Computed values

According to r2SCAN, rhombohedral La₅YGe₄ [R3] has a volume per atom of 29.8 Å3/atom.
At the r2SCAN level, Hg3RuF6 [P-31m] shows a volume per atom of 16.4 Å3/atom.
At the r2SCAN level, orthorhombic Ga₃AlNSb₃ [Pmm2] shows a volume per atom of 23.2 Å3/atom.
At the r2SCAN level, orthorhombic CuZr₂MoN₄ [Cmc2₁] shows a volume per atom of 11.1 Å3/atom.
According to PET-OMAD-S (machine-learned potential), Ti7MnGe4 [C2/m] (+1.6% biaxial strain in the (001) plane) has a volume per atom of 15.5 Å3/atom.
At the r2SCAN level, Co2Ru [Cmcm] shows a volume per atom of 11.6 Å3/atom.
According to optB88-vdW, rhombohedral BiPSe₃ [R3m] (at a pressure of 3 GPa) has a volume per atom of 23.8 Å3/atom.
At the r2SCAN+rVV10 level, monoclinic CsCdInBr₄ [P2₁/m] shows a volume per atom of 35.5 Å3/atom.
According to HSE06, monoclinic C₅Si₃ [Pm] has a volume per atom of 9.1 Å3/atom.
At the r2SCAN level, tetragonal BaRh₂Ge₂ [I4/mmm] shows a volume per atom of 21.4 Å3/atom.
According to PBEsol, tetragonal Cu₃Te₂ [P4mm] has a volume per atom of 18.8 Å3/atom.
At the RPBE level, orthorhombic CsPbI₂Br [Pnma] shows a volume per atom of 51.2 Å3/atom. In the lab, CsPbI2Br (P21/m) shows a volume of 48.16 Å³/atom (295 K, diffraction).
According to HSE06, WPN [P63mc] has a volume per atom of 12.2 Å3/atom.
According to r2SCAN, tetragonal Ti₅RuIr₄ [P4/mmm] has a volume per atom of 14.8 Å3/atom.
According to HISS, hexagonal MgNi₂Te₃ [P6₃22] has a volume per atom of 20.4 Å3/atom.
According to SCAN, cubic Co₃Al [Fm-3m] has a volume per atom of 11.3 Å3/atom.
At the r2SCAN level, RbMn5Se8 [C2/m] shows a volume per atom of 22.7 Å3/atom.
At the PBEsol level, tetragonal TiPtAl₂ [P4/mmm] shows a volume per atom of 15.1 Å3/atom.
At the r2SCAN level, tetragonal Tb₅Ga₃ [I4/mcm] shows a volume per atom of 25.8 Å3/atom.
At the r2SCAN level, orthorhombic Sr₃OTe₂ [Pnma] shows a volume per atom of 31.6 Å3/atom.
At the r2SCAN+rVV10 level, orthorhombic NHS₇ [Pnma] shows a volume per atom of 21.5 Å3/atom.
At the vdW-DF level, orthorhombic ordered HfSn₀.₅Ge₀.₅O₄ [Cmmm] shows a volume per atom of 12.5 Å3/atom.
According to r2SCAN, tetragonal ordered CaPd₂Ge₁.₅Si₀.₅ [P-4m2] has a volume per atom of 18.4 Å3/atom.
According to N12-SX, tetragonal cadmium indium sulfide [I4/m] has a volume per atom of 26.7 Å3/atom. As measured, CdIn2S4 (Fd-3m) has a volume of 22.48 Å³/atom (diffraction).
According to r2SCAN+U, orthorhombic ordered Cd₀.₅Zn₀.₅NiF₄ [Cmmm] has a volume per atom of 12.2 Å3/atom.
At the r2SCAN level, tetragonal Y₅Cd₂Bi [I4/mcm] shows a volume per atom of 28.6 Å3/atom.
At the r2SCAN+rVV10 level, Ag3Sn4Te8 [C2/m] shows a volume per atom of 28.7 Å3/atom.
According to r2SCAN, La4ZnIn [C2/m] has a volume per atom of 32.1 Å3/atom.
At the r2SCAN level, triclinic Cr₂Ru₃Rh₄ [P-1] shows a volume per atom of 13.4 Å3/atom.
According to MACE-MPA-0 (machine-learned potential), trigonal HfMo₂CrN₄ [P3m1] has a volume per atom of 10.2 Å3/atom.
According to PET-OMat-S (machine-learned potential), orthorhombic Mo₃PtB₄ [Pmmm] has a volume per atom of 10.5 Å3/atom.
At the MACE-MPA-0 (machine-learned potential) level, K2LiInBr2Cl4 [P1] shows a volume per atom of 34.4 Å3/atom.